hybrid DFT (HSE06) run on Bi2Mg4FrSb (space group P4/mmm) finished: theoretical E_g = 1.34 eV
DFT (r2SCAN) run on Sc2SnSe2Te2 (space group C2), C2 order finished: theoretical E_g = 0.78 eV
MVS run on 4Hb-tantalum(IV) sulfide, +1% biaxial strain in the (0001) plane, other dimensions held finished: theoretical E_g = 0.00 eV
DFT (r2SCAN) run on InAu6Cu (space group Amm2) finished: theoretical E_g = 0.00 eV
PBEsol+D3 run on Li3NaH4Se4 (space group C2) finished: theoretical E_g = 2.73 eV
DFT (PBEsol) run on BaCaTi2O6 (space group Cm), on the lattice of BaSrTi2O6 finished: theoretical E_g = 2.15 eV
DFT (r2SCAN) run on Sn7C3 (space group Imm2) finished: theoretical E_g = 0.00 eV
hybrid DFT (HSE06) run on Co5AlCu (space group I4mm), -0.8% biaxial strain in the (001) plane finished: theoretical E_g = 0.00 eV
DFT (PBEsol) run on Fe2YbGe2 (100) surface (space group I4/mmm), 3.9 Å film finished: theoretical E_g = 0.00 eV; vs measured: bulk Fe2YbGe2 (I4/mmm): band gap = 0 eV (a metal, no gap)
DFT (r2SCAN) run on CaAlGe (space group P-6m2) finished: theoretical E_g = 0.00 eV
hybrid DFT (HSE06) run on Fe2MgBa2B2P4O18 (space group P-1) finished: theoretical E_g = 4.33 eV
hybrid DFT (HSE06) run on AlPtTa (110) surface (space group F-43m), 14.9 Å film finished: theoretical E_g = 0.00 eV
hybrid DFT (HSE06) run on C10H12O3 (space group P-1) finished: theoretical E_g = 4.61 eV
DFT (r2SCAN) run on Ca3Au4Ge4 (space group Immm) finished: theoretical E_g = 0.00 eV
HSEsol run on Cr4V5 (space group I4/mmm) finished: theoretical E_g = 0.00 eV
HSEsol run on Ga2Al3P3As2 (space group R3m) finished: theoretical E_g = 1.81 eV